a Pourbaix diagram (r2SCAN, with tabulated energies of ions and oxides) predicts that CdZnGa3As3S2 (space group Cm) (pH: 7) has a driving force to decompose in water at pH 7 and 1.23 V of 4.39 eV per atom, a share of its atoms other than O and H that dissolve or leave as gas at pH 7 and 1.23 V of 42 % and a volume of the solids with oxygen that it turns into at pH 7 and 1.23 V, over its own of 1.0. a Pourbaix diagram (r2SCAN+U, with tabulated energies of ions and oxides) gives PtCeBa2O6 (space group Fm-3m, #225) (pH: 7) a driving force to decompose in water at pH 7 and 1.23 V of 0.25 eV per atom, a share of its atoms other than O and H that dissolve or leave as gas at pH 7 and 1.23 V of 50 % and a volume of the solids with oxygen that it turns into at pH 7 and 1.23 V, over its own of 0.5.